Computed values

We ran DFT (r2SCAN) on the rubidium praseodymium promethium oxide Rb3Pr2PmO6 (C2/m, no. 12) and found that its shortest Pm–O bond length is 2.41 Å, its shortest Pr–O bond length is 2.44 Å and its shortest Rb–O bond length is 2.95 Å.
In the lab, SrNiSn3 (I4mm) shows a volume of 24.44 Å³/atom (diffraction). We ran r2SCAN+SOC on intermetallic SrNiSn3 (I4mm, no. 107) and found that its atomic volume is 24.5 Å3/atom.
When ZrCaGeO5 (C2/c, no. 15) ((001) biaxial strain, ε = -0.8%) is calculated with DFT (r2SCAN), the atomic volume is 13.3 Å3/atom.
We ran r2SCAN+rVV10 with HSE06 band edges on Se on S's site in Ba2P2S6 (P21/c) (site 4e at 0.31 0.53 0.25, in the growth that favours it most) (remark: further charges may be stable) and found that its midgap formation energy is 0.05 eV.
When intermetallic Ni2IrZn (Pmm2, no. 25) is calculated with DFT (r2SCAN), the net spin moment is 0.05 Bohr magnetons per atom.
When Li2B6O9F2 (Cc, no. 9) is calculated with DFT (r2SCAN), the electron effective mass in a direction tilted 10 degrees from the a axis is 0.57 m₀, the electron effective mass along [010] is 0.65 m₀ and the electron effective mass at 10° from the normal to the ab plane is 0.81 m₀.
We ran r2SCAN+U shifted to the HSE06 gap on the vanadium tungsten oxide V2WO6 (P4_2/mnm, no. 136) and found that its theoretical energy difference ΔE (absorption onset minus band gap) is 0.13 eV, its absorption threshold for vertical transitions at α = 10 μm⁻¹ is 2.53 eV, its direct optical absorption coefficient α at λ = 589 nm is 0.00 per μm and its ideal solar conversion efficiency of a 0.5 micron thick PV cell without phonon-assisted absorption is 15.1 %.
When the (102) facet of intermetallic RbAuSn3 (I4mm, no. 107) is calculated with DFT (r2SCAN), the surface energy is 0.44 J m⁻².